orthorhombic In3Sc2Ti in Cmmm was studied in DFT-r2SCAN, where its elastic constant (C44) equals 65.5 GPa, its elastic constant (C55) equals 65.8 GPa and its elastic constant (C66) equals 50.4 GPa. La2Hf2O5S2 in I4/mmm was studied in DFT-r2SCAN, where its energy above hull equals 0.0 meV/atom, its cohesive energy equals 7.15 eV/atom, its density equals 6.62 g/cm³ and its formation energy with spin-orbit coupling equals -3.445 eV/atom. orthorhombic GaGeLi3O5 in Pna2_1 was studied in DFT-r2SCAN, where its electrons per atom (filled shells, Ge 4p) equals 1.0, its band centre from the valence band top (filled shells, Ge 4p) equals -3.24 eV, its electrons per atom (filled shells, O 2p) equals 5.1 and its band centre from the valence band top (filled shells, O 2p) equals -1.80 eV. tetragonal MgMnNPt2 in P4/mmm was studied in DFT-PBEsol (remark: not the ground state; doubtful), where its net magnetic moment equals 0.59 μB/atom. Sc2S3 in P-3m1 was studied in r2SCAN+rVV10, where its calculated band gap equals 1.90 eV. Experimentally, Sc2S3 (Fddd) has a band gap of 2.53 eV (powder, diffuse reflection spectroscopy). Conduction-band electrons in orthorhombic GeO in Pca2_1 was studied in r2SCAN + SOC, where its Seebeck coefficient at 600 K (doping 1e+18 per cm³) equals -724 μV/K, its Seebeck coefficient at 600 K (doping 1e+19 per cm³) equals -527 μV/K, its Seebeck coefficient at 600 K (doping 1e+20 per cm³) equals -332 μV/K and its Seebeck coefficient at 600 K (doping 1e+21 per cm³) equals -159 μV/K. trigonal Hg3Mn5S8 in P3m1 was studied in AM05 (remark: not the ground state), where its density of states within about 0.4 eV of the Fermi level equals 0.159 states/eV per atom, its spin polarisation near the Fermi level equals -43.86 % and its largest spin moment on one atom equals 4.363 μB. Within r2SCAN+rVV10, orthorhombic BiBr2F in Immm is found to have a formation energy of -1.37 eV/atom. orthorhombic La2MgN in Imma was studied in r2SCAN+rVV10, where its quadrupole coupling size (N) equals 0.790 MHz and its highest NQR line (N) equals 0.712 MHz. rhombohedral FITeZr in R3m was studied in HISS, where its mean electron effective mass equals 0.96 m_e. Within r2SCAN+rVV10, monoclinic BK3P2 in C2/c (at a temperature of 300 K) is found to have a lattice thermal conductivity of 1.1 W/(m K), an isotopically pure lattice thermal conductivity of 1.1 W/(m K), a lattice thermal conductivity in 100 nm grains of 0.95 W/(m K), a lattice thermal diffusivity of 0.85 mm²/s, an isochoric heat capacity of 1.29 MJ/(m³ K) and a heat capacity weighted anharmonic linewidth percent of frequency of 4.7. monoclinic NbRbS4Sr in P2_1/m was studied in r2SCAN+rVV10 shifted to the HSE06 gap, where its refractive index at long wavelengths equals 2.19, its electronic permittivity equals 4.81, its refractive index at 589 nm equals 2.33, its birefringence at long wavelengths equals 0.074, its birefringence at 589 nm equals 0.092 and its Abbe number equals 11. Y6Zn5Ge in Cmmm was studied in DFT-r2SCAN, where its states at the Fermi level equals 0.80 per eV per atom. Within r2SCAN+rVV10, monoclinic Ca2Na3Se6Ta in C2/m is found to have an energy above hull of 16 meV/atom, a cohesive energy of 4.24 eV/atom, a density of 4.60 g/cm³ and a formation energy with spin-orbit coupling of -1.537 eV/atom. Within r2SCAN + SOC, Heusler Co2FeGa is found to have an orbital moments (spins along a, Co) of 0.035 μB and an orbital moments (spins along a, Fe) of 0.039 μB. tetragonal Cs2O12SrV4 in P4/mmm was studied in DFT-HSE06, where its calculated least direct gap equals 4.23 eV and its calculated band gap with spin-orbit coupling equals 4.23 eV. LaCu2Ga2 in I4/mmm was studied in PET-OMat-S (machine-learned potential), where its elastic constant C44 equals 2.46 GPa and its Poisson's ratio (Hill average) equals 0.425. triclinic C10H12Br4Cl2CuN2O in P-1 was studied in r2SCAN+rVV10, where its formation energy equals -0.26 eV/atom. orthorhombic Mn4Sc2Si5 in Ibam was studied in DFT-r2SCAN, where its largest spin moment within a sphere equals 2.74 μB and its best other order less best altermagnet equals -68 meV per magnetic atom. Within r2SCAN+rVV10, rhombohedral C12H24INaO6 in R-3 is found to have a distance to the next valence band of 0.00 eV. Within DFT-r2SCAN, rhombohedral O21Si6Sr7Zr in R-3 is found to have a bulk modulus of 89 GPa. Within DFT-r2SCAN, tetragonal BaKO4Sb in I4mm is found to have a quadrupole coupling size (Ba) of 29.4 MHz, a highest NQR line (Ba) of 14.7 MHz, a field gradient Vzz (Sb) of -23.2 ×10²¹ V/m², a field gradient's asymmetry (Sb) of 0.00, a quadrupole coupling size (Sb) of 305 MHz and a highest NQR line (Sb) of 91.4 MHz. Within DFT-r2SCAN, tetragonal CaCu2Zr in P4/mmm is found to have a reflectance (450 nm) of 40 %, a reflectance (550 nm) of 47 %, a reflectance (633 nm) of 50 % and a reflectance (650 nm) of 49 %. silicon(100) contacted by dihafnium silicide, with B segregation was studied in r2SCAN with HSE06 band edges (remark: this method failed its lab check), where its electron barrier equals 0.32 eV and its hole barrier equals 0.80 eV.